[GGA-PBEsol] rutile tin(IV) oxide, pressure: 4 GPa (remark: without LO-TO splitting): top zone-centre optical mode = 758 1/cm; vs experimental value: SnO2 (rutile, P42/mnm) at ambient pressure: highest zone-centre phonon 779.5 cm⁻¹ (powder, 80 K, Raman spectroscopy)